Calculated properties

amorphous Hf46Zr34Mg12Sr8 oxynitride with 6% N | r²SCAN+rVV10 (remark: a learned potential made the glass) | glass-limit thermal conductivity at room temperature from Cahill's formula: 0.95 W/m-K | high-temperature limit of the Cahill-Pohl minimum thermal conductivity: 1.1 W/m-K | longitudinal sound speed c<sub>L</sub>: 5.18 km/s | transverse elastic wave velocity: 2.67 km/s
HoN [Fm-3m], at 300 K | r2SCAN | median MFP of heat-carrying phonons: 31 nm | median heat-carrier speed: 2.7 km/s | median heat-carrier lifetime: 12 ps
HfBi<sub>4</sub> [No. 124] | r²SCAN+rVV10 | ΔH<sub>f</sub>: -0.01 eV per atom
Ni<sub>6</sub>Ir<sub>2</sub>Ge [No. 2] | r2SCAN | computed E<sub>g</sub> (with SOC): 0.00 eV
V<sub>2</sub>Si<sub>4</sub>O<sub>11</sub> [No. 2] | r²SCAN+U (remark: the magnetic order is undecided) | magnetic moment per atom: 0.00 μ_B/atom
pyrite-type PdSe<sub>2</sub> | r2SCAN | per-atom electron population of the occupied Pd(4d) states: 9.0 | DOS-weighted average of E − E<sub>F</sub> over occupied Pd 4d states: -3.39 eV | per-atom electron population of the occupied Se(4p) states: 4.2 | DOS-weighted average of E − E<sub>F</sub> over occupied Se 4p states: -4.50 eV
NaLiPaI6 [P-31c] | r²SCAN+rVV10 | volume: 38.6 Å3/atom
SrMgZnF<sub>6</sub> [No. 149], (0001) in-plane biaxial strain of +1%, no out-of-plane cell relaxation | PBEsol | energy difference ΔE with respect to the unstrained lattice: 1.190 meV/atom | ⟨σ<sub>∥</sub>⟩ (tension positive): 1.728 GPa
Hf<sub>2</sub>Nb<sub>3</sub>C<sub>2</sub>N<sub>3</sub> [No. 12], (100)-oriented surface, 4.6 Å thick film | r²SCAN+SOC | average DOS within approximately ±0.2 eV of the Fermi level: 0.670 states/eV per atom
interface of AlAs<sub>1−x</sub>Sb<sub>x</sub> (x = 0.25) with Al<sub>0.0625</sub>Ga<sub>0.9375</sub>As<sub>0.6875</sub>Sb<sub>0.3125</sub> grown on InP(110) | HSE06 + spin-orbit coupling | E<sub>c</sub>(Al<sub>0.0625</sub>Ga<sub>0.9375</sub>As<sub>0.6875</sub>Sb<sub>0.3125</sub>) - E<sub>c</sub>(AlAs<sub>0.75</sub>Sb<sub>0.25</sub>): -0.463 eV | E<sub>v</sub>(AlAs<sub>0.75</sub>Sb<sub>0.25</sub>) - E<sub>v</sub>(Al<sub>0.0625</sub>Ga<sub>0.9375</sub>As<sub>0.6875</sub>Sb<sub>0.3125</sub>): -0.500 eV | computed bandgap of AlAs<sub>0.75</sub>Sb<sub>0.25</sub>: 1.599 eV | computed bandgap of Al<sub>0.0625</sub>Ga<sub>0.9375</sub>As<sub>0.6875</sub>Sb<sub>0.3125</sub>: 0.636 eV
Hf<sub>2</sub>Pd<sub>3</sub>In [No. 65] | r2SCAN | perceptual lightness L*: 72 | CIE a*: 7 | color parameter b*: 9 | chroma in the CIE L*a*b* colour space: 11
Y2SnI2 [R-3m] | r²SCAN+rVV10 | distance to the convex hull: 0.0 meV/atom | cohesive energy: 4.33 eV per atom | mass per unit volume: 5.22 g cm⁻³ | formation energy per atom including spin-orbit coupling: -1.311 eV per atom
BaMn<sub>2</sub>FeSi<sub>2</sub>O<sub>9</sub> [No. 5], 300 K | r²SCAN+U | lattice thermal conductivity along the a axis within a single 100 nm grain: 0.81 W/m-K | intragrain lattice thermal conductivity along b for a grain size of 100 nm: 1.5 W/m-K | c-axis lattice thermal conductivity of a single 100 nm grain: 1.8 W/m-K
Nb<sub>3</sub>N<sub>2</sub> [No. 167] | Boltzmann equation in the hybrid HSE06 | fractional contribution of the wave-like channel to κ<sub>ph</sub> at room temperature (BTE, HSE06 force constants): 0.16 % | mean relative phonon linewidth at room temperature (BTE, HSE06): 0.13 %
Sr<sub>3</sub>Th<sub>2</sub>UN<sub>6</sub> [No. 12] | r2SCAN | mean Bader effective charge Q<sub>B</sub> of Sr: 1.37 e | mean Bader effective charge Q<sub>B</sub> of Th: 2.25 e | mean Bader effective charge Q<sub>B</sub> of U: 2.29 e | mean Bader effective charge Q<sub>B</sub> of N: -1.82 e
Sn<sub>2</sub>Hg<sub>3</sub>Se<sub>2</sub>Te<sub>3</sub> [No. 44] | PET-OMAD-S (machine-learned potential) (remark: without LO-TO splitting) | highest optical phonon frequency at Γ: 138 cm⁻¹
Ca2InBiSb [P21/m] | r²SCAN+rVV10 | Fermi-level DOS projected onto Ca 3d orbitals (per eV per Ca atom): 0.091 | Fermi-level DOS projected onto In 5s orbitals (per eV per In atom): 0.070 | Fermi-level DOS projected onto In 5p orbitals (per eV per In atom): 0.20 | Fermi-level DOS projected onto Bi 6s orbitals (per eV per Bi atom): 0.027 | Fermi-level DOS projected onto Bi 6p orbitals (per eV per Bi atom): 0.32 | Fermi-level DOS projected onto Sb 5s orbitals (per eV per Sb atom): 0.002
Na<sub>2</sub>SrMg(PO<sub>4</sub>)<sub>2</sub> [No. 15], hole carriers | r²SCAN + spin-orbit coupling (remark: The holes are so heavy that they may hop rather than move in bands, which the calculation assumes) | Seebeck coefficient at 900 K and a carrier concentration of 1e+18 cm⁻³: 868 μV/K | Seebeck coefficient at 900 K and a carrier concentration of 1e+19 cm⁻³: 669 μV/K | Seebeck coefficient at 900 K and a carrier concentration of 1e+20 cm⁻³: 471 μV/K | Seebeck coefficient at 900 K and a carrier concentration of 1e+21 cm⁻³: 274 μV/K
rhombohedral LaAlO<sub>3</sub> [No. 167], uniaxial strain ε = +0.8% along [0001] | HSE06+BSE | RI at 589 nm (incl. excitons): 2.151 [experiment: unstrained LaAlO3 (R-3c): refractive index = 2 (at 1240 nm, spectroscopic ellipsometry)]
TlSbP2S6 [P21], As on S's site, site 2a at 0.17 0.41 0.52 | r²SCAN+rVV10 with HSE06 band edges | free-to-bound emission linewidth at room temperature (hole capture in charge state -2): 0.43 eV
Sr<sub>7</sub>Hf(BO<sub>3</sub>)<sub>6</sub> [No. 148], CB electrons | r²SCAN + spin-orbit coupling | Seebeck coefficient at 600 K and a carrier concentration of 1e+18 cm⁻³: -540 μV/K | Seebeck coefficient at 600 K and a carrier concentration of 1e+19 cm⁻³: -344 μV/K | Seebeck coefficient at 600 K and a carrier concentration of 1e+20 cm⁻³: -160 μV/K | Seebeck coefficient at 600 K and a carrier concentration of 1e+21 cm⁻³: -32 μV/K
Ba<sub>2</sub>Co(BO<sub>3</sub>)<sub>2</sub> [No. 12] | r²SCAN+U | mean Ba Bader volume: 23.1 Å3 | mean Co Bader volume: 9.9 Å3 | mean B Bader volume: 1.6 Å3 | mean O Bader volume: 14.6 Å3
BaYAgSe3 [Cmcm], Mg on Y's site, in the growth that favours it most | r²SCAN+rVV10 with HSE06 band edges | defect formation energy at the valence band maximum (q = 0): 1.10 eV | defect formation energy at the valence band maximum (q = -1): 1.13 eV
Sc4CoAl [F-43m] | r2SCAN | density of states at the Fermi energy: 0.68 per eV per atom